{"formula": "AuGa2", "sg": "Fm-3m", "xc": "DFT (r2SCAN)", "cell volume per atom [A^3/atom]": 19, "experimental value": "volume = 18.57 Å³/atom (diffraction)"}
{"formula": "InAl2Sb3", "sg": "P3m1", "xc": "PET-OMat-S (machine-learned potential)", "cell volume per atom [A^3/atom]": 32}
{"formula": "Li2PdH", "sg": "R-3m", "xc": "DFT (r2SCAN)", "cell volume per atom [A^3/atom]": 11}
{"formula": "matlockite-type CaFCl", "xc": "DFT (LDA)", "cell volume per atom [A^3/atom]": 16, "experimental value": "volume = 17.23 Å³/atom (diffraction)"}
{"formula": "RuZr3N4", "sg": "I4/mmm", "xc": "DFT (PBE)", "cell volume per atom [A^3/atom]": 12}
{"formula": "ThNBr (thorium nitride bromide)", "sg": "P4/nmm", "xc": "r2SCAN+rVV10", "cell volume per atom [A^3/atom]": 21}
{"formula": "olivine-type disodium tetrafluoroberyllate", "xc": "r2SCAN+rVV10", "cell volume per atom [A^3/atom]": 12, "experimental value": "volume = 12.49 Å³/atom (diffraction)"}
{"formula": "alpha-TiNBr", "sg": "Pmmn", "xc": "rev-vdW-DF2", "cell volume per atom [A^3/atom]": 18, "experimental value": "volume = 18.26 Å³/atom (diffraction)"}
{"formula": "Ni2TiO4 (nickel orthotitanate)", "sg": "I4/mmm", "xc": "r2SCAN+U", "cell volume per atom [A^3/atom]": 10}
{"formula": "Fe4Cl13", "sg": "P-1", "xc": "r2SCAN+rVV10", "cell volume per atom [A^3/atom]": 25}
{"formula": "Ge5Si", "sg": "P3m1", "case": "(11-20)-plane biaxial strain: +2.25%", "xc": "PET-OMAD-S (machine-learned potential)", "cell volume per atom [A^3/atom]": 23}
{"formula": "Cs4HgTe2", "sg": "P3m1", "xc": "r2SCAN+rVV10", "cell volume per atom [A^3/atom]": 55}
{"formula": "RbPF6", "sg": "Fm-3m", "xc": "DFT (r2SCAN)", "cell volume per atom [A^3/atom]": 22}
{"formula": "ZrCl4 (zirconium chloride)", "sg": "C2/m", "xc": "r2SCAN+rVV10", "cell volume per atom [A^3/atom]": 27, "experimental value": "ZrCl4 (P2/c): volume = 27.82 Å³/atom (diffraction)"}
{"formula": "delafossite copper(I) gallium oxide", "sg": "R-3m", "case": "+3.6% [0001] uniaxial strain", "xc": "PET-OMat-S+D3(BJ) (machine-learned potential)", "cell volume per atom [A^3/atom]": 11, "experimental value": "unstrained CuGaO2 (R-3m): volume = 11.32 Å³/atom (diffraction)"}
{"formula": "HBr2", "sg": "P-1", "xc": "r2SCAN+rVV10", "cell volume per atom [A^3/atom]": 25}